Computed values

At the r2SCAN level, Ti2Rh2Au (space group P4/mbm) shows a V/N of 15.6 Å³ per atom.

According to r2SCAN+rVV10, C6H6O7 (space group P212121) has a V/N of 9.1 Å³ per atom. In the lab, it shows a volume of 9.64 Å³/atom (292 K, diffraction).

At the r2SCAN with HSE06 band edges level, v<sub>Se</sub> in La<sub>2</sub>Ag<sub>2</sub>O<sub>2</sub>TeSe (space group P4mm) shows a spectral width of the emission at room temperature (e⁻ capture, initial q = +1) of 0.34 eV.

According to PET-MAD-S 1.6 (machine-learned potential), TaMo<sub>2</sub> (space group Fd-3m) has a polycrystalline longitudinal sound velocity of 5.328 km/s, a transverse acoustic velocity v<sub>T</sub> in polycrystalline form of 2.851 km/s and a Debye characteristic temperature from elastic data of 372.2 K.

According to r2SCAN, LaAlH<sub>6</sub> (space group R-3m) (remark: has imaginary modes) has a minimum phonon frequency (negative if imaginary) of -143 1/cm and a largest phonon frequency in the Brillouin zone of 1687 1/cm.

According to r2SCAN, Ag<sub>2</sub>NiVS<sub>4</sub> (space group P-42m) (remark: has imaginary modes; may be too low, without LO-TO splitting) has a largest phonon frequency in the Brillouin zone of 437 1/cm.

At the SevenNet-l3i5 (machine-learned potential) level, RhNiAl2 (space group Pmma) shows a frequency of the lowest Γ-point optical mode (negative values denote imaginary frequencies) of 62.63 1/cm.

According to PBEsol, Sr<sub>2</sub>La<sub>2</sub>O<sub>2</sub>Te<sub>3</sub> (space group C2/m) has a bulk elastic modulus of 40 GPa.

At the r2SCAN level, Sr<sub>2</sub>PtIrN<sub>2</sub> (space group Pmmm) shows a G of 53.3 GPa, a modulus of elasticity of 138 GPa, a transverse contraction ratio of 0.30, a volumetric mass density of 8.75 g/cm3, a bulk modulus −V(∂P/∂V) of 101 GPa and a universal anisotropy factor A<sub>U</sub> of 2.8.

According to r2SCAN+rVV10 with HSE06 band edges, nickel germanide (101) on top of yttrium oxyfluoride (0001) (remark: this method failed a lab check: a barrier's change between two metals on one substrate) has a Schottky barrier to the conduction band of 3.47 eV and a Schottky barrier to the valence band of 3.19 eV.

At the r2SCAN+rVV10 level, Er<sub>5</sub>Sb<sub>3</sub> (space group P6<sub>3</sub>/mcm) (remark: metallic, and in good metals electrons carry most of the heat) shows a Pugh ratio (K/G) of 1.78, a speed of sound (longitudinal) of 3.76 km/s, a shear wave velocity of 2.13 km/s, an average sound velocity of 2.37 km/s, a T<sub>Debye</sub> of 238 K and a minimum phonon thermal conductivity of 0.51 W/m-K.

At the r2SCAN level, the BiScO<sub>4</sub> (100) surface (space group I4<sub>1</sub>/a) shows an E<sub>vac</sub> − E<sub>VBM</sub> of 8.01 eV.

At the r2SCAN level, Y5Cr2C7 (space group Cmmm) shows a V<sub>zz</sub>(Cr) of -5.39 ×10²¹ V/m², an asymmetry parameter η of the Cr EFG tensor of 0.25, a Cr quadrupolar coupling constant C<sub>Q</sub> (absolute value) of 19.5 MHz and a highest-frequency Cr NQR line of 9.87 MHz.

According to PBEsol, K<sub>3</sub>RbBeP<sub>2</sub> (space group R3m) (remark: doubtful) has a mean electronic dielectric constant ε<sub>∞</sub> of 4.458 and an isotropically averaged refractive index n(λ → ∞) of 2.111.

At the r2SCAN level, the 99Ru nuclear gamma resonance (NGR) spectrum of Zr<sub>4</sub>NiRu (space group I422) shows a Ru isomer shift relative to Ru metal of 0.37 mm/s, an electric quadrupole interaction parameter eQV_zz for ruthenium of -0.69 mm/s, a V<sub>zz</sub>(Ru) of -8.92 ×10²¹ V/m² and an asymmetry parameter η of the Ru EFG tensor of 0.00.

At the r2SCAN level, SrMgSn(PO<sub>4</sub>)<sub>2</sub> (space group P-1) shows an avg. on-site spring constant k of Sr of 98 N/m, an avg. on-site spring constant k of Mg of 199 N/m, an avg. on-site spring constant k of Sn of 180 N/m, an avg. on-site spring constant k of P of 1009 N/m and an avg. on-site spring constant k of O of 333 N/m.